Simulation summary

Within HSE, rock-salt BaO is found to have a calculated bandgap energy of 3.30 eV. Experimentally, it has a band gap of 3.8 eV (cubic, 300 K). LiSr2IrH6 [Fm-3m] was studied in r²SCAN, where its magnetic moment equals 0.00 μ_B/atom. Y2MnS4 [Cmc21] was studied in GGA-PBE, where its volumetric mass density equals 3.99 g cm⁻³, its formation energy with respect to competing phases equals 69 meV/atom and its E_coh per atom equals 5.14 eV atom⁻¹. Experimentally, Y2MnS4 (Cmc21) has a density of 3.94 g/cm³ (MnY2S4 type). Within GGA-PBEsol, CaAg [P4/mmm, no. 123] is found to have a cell volume per atom of 24.1 Å^3/atom. In experiments on CaAg (Cmcm), the volume is 27.05 Å³/atom (diffraction). Within r²SCAN, BaMo2N4 [I-4, no. 82] is found to have an enthalpy of formation of -0.64 eV atom⁻¹. Within HSE, chalcopyrite CuAlS2 is found to have a calculated bandgap energy of 3.14 eV. In the lab, CuAlS2 (I-42d) shows a band gap of 3.49 eV (chalcopyrite, direct). NaBO2 [R-3c, no. 167] was studied in r²SCAN, where its magnetic moment equals 0.00 μ_B/atom. Within GGA-PBE, NiCuSn2 [P-3m1, no. 164] is found to have a cell volume per atom of 18.3 Å^3/atom. Within r2SCAN+rVV10, NbWO5(OH) [P1, no. 1] is found to have a magnetic moment of 0.00 μ_B/atom. LaMnAl [Amm2, no. 38] was studied in r²SCAN, where its cell volume per atom equals 24.2 Å^3/atom. Within PET-MAD-S 1.6+D3(BJ) (machine-learned potential), ordered Sc0.5Al0.5N [P-4m2, no. 115] (-1.6% biaxial strain in the (001) plane) is found to have an E_strained − E_unstrained of 3.897 meV/atom and a mean in-plane normal stress in the tension-positive convention of -3.292 GPa. Cs2FeTiO4 [I-4, no. 82] was studied in r2SCAN+U, where its magnetic moment equals 0.00 μ_B/atom. A sheet of AgP2BiSe6 [R-3] (1 layer) was studied in PET-OMat-S+D3(BJ) (machine-learned potential), where its energy of cleavage equals 0.34 J m-2. Within r2SCAN+D3(BJ)-ATM, HfSnO4 [Pmma, no. 51] (-1.5% biaxial strain in the (100) plane) is found to have an electron effective mass m* of 0.75 m_0. Within optB88-vdW, TiGe [P63/mmc, no. 194] is found to have a cell volume per atom of 21.5 Å^3/atom. Within GGA-PBEsol, SrPd2As2 [I4/mmm, no. 139] (remark: without LO-TO splitting) is found to have a highest phonon wavenumber at q = 0 (without LO–TO splitting) of 209 cm^-1. Na3AlF6 [R-3] was studied in r2SCAN+rVV10, where its static dielectric constant ε0 equals 4.2. In the lab, Na3AlF6 (P21/c) shows a static permittivity of 6 (bulk value). double perovskite Ba2LuIrO6 was studied in r²SCAN, where its calculated bandgap energy equals 0.00 eV. Within r²SCAN, Sr4InGe3 [Imm2] is found to have a volumetric mass density of 4.62 g cm⁻³, a formation energy with respect to competing phases of 29 meV/atom, an E_coh per atom of 3.31 eV atom⁻¹ and a D(EF) of 0.24 per eV per atom. Within PBE0@PBE, the (001) surface of Ruddlesden-Popper Ba2PbO4 [I4/mmm] (13.3 Å film) is found to have a surface electron affinity (EA) of 2.13 eV. Cd2HfTiO6 [R3] was studied in an optimally tuned hybrid (PBE-based), where its tuned amount of Fock exchange in the short range equals 22.7 % and its spread of the Wannier function used for tuning equals 1.52 Å². Within r2SCAN+U, CuMg2NiO4 [P2/m, no. 10] is found to have an enthalpy of formation of -1.99 eV atom⁻¹. Within r²SCAN, K2CaPbO4 [C2/m, no. 12] is found to have a volumetric mass density of 5.16 g cm⁻³, a formation energy with respect to competing phases of -15 meV/atom and an E_coh per atom of 4.12 eV atom⁻¹. CrN [P21/m] was studied in r²SCAN, where its volumetric mass density equals 5.08 g cm⁻³, its formation energy with respect to competing phases equals 239 meV/atom, its E_coh per atom equals 4.76 eV atom⁻¹ and its D(EF) equals 0.04 per eV per atom. In the lab, CrN (NaCl type, Fm-3m) shows a cohesive energy of 5.14 eV per atom. In the lab, CrN (fcc, Fm-3m) shows a density of 6.12 g/cm³. Within r2SCAN+U, LiNiIrO4 [Imma] is found to have a formation energy with respect to competing phases of 24 meV/atom. ZnAl2O4 spinel [Fd-3m, no. 227] was studied in GGA-PBEsol, where its lowest optical-branch frequency at the BZ center (negative for an imaginary mode) equals 187.9 cm^-1, its average lattice thermal conductivity at 300 K equals 27.95 W/(m K) and its direction-averaged lattice contribution to the thermal conductivity at 300 K with every element isotopically pure equals 28.71 W/(m K). Measurements on it find a thermal conductivity of 27.3 W/(m K) (ceramic, 97.0% dense, xenon flash). PbZrS3 [Pnma, no. 62] was studied in GGA-PBEsol, where its enthalpy of formation equals -1.14 eV atom⁻¹. Within r²SCAN, CaMgCu2Ge2 [P4/nmm, no. 129] is found to have a ρ(300 K) of 23.6 μΩ-cm. Sr2FeWO6 [P21/c, no. 14] (pH: 7) was studied in a Pourbaix diagram (r2SCAN+U, with tabulated energies of ions and oxides), where its Pourbaix decomposition energy at pH 7 and 1.23 V equals 0.26 eV atom⁻¹, its fraction of non-O, non-H atoms dissolved or released as gas at pH 7 and 1.23 V equals 75 % and its PBR based on oxygen-containing solid products (pH 7, 1.23 V) equals 0.2. Within r²SCAN, RbPt4P [P4/n] (no spin) is found to have a volumetric mass density of 9.18 g cm⁻³, an E_coh per atom of 4.72 eV atom⁻¹ and a D(EF) of 0.272 per eV per atom. LaSc6S8 [R-3, no. 148] was studied in GGA-PBE, where its volumetric mass density equals 3.21 g cm⁻³, its formation energy with respect to competing phases equals 237 meV/atom, its E_coh per atom equals 5.30 eV atom⁻¹ and its D(EF) equals 0.65 per eV per atom. Within r2SCAN+rVV10, K2Mn3S4 [Pccm, no. 49] is found to have a volumetric mass density of 2.90 g cm⁻³, a formation energy with respect to competing phases of 178 meV/atom, an E_coh per atom of 3.85 eV atom⁻¹ and a D(EF) of 0.44 per eV per atom. As measured, K2Mn3S4 (orthorhombic) has a density of 2.85 g/cm³ (single crystal, pycnometry).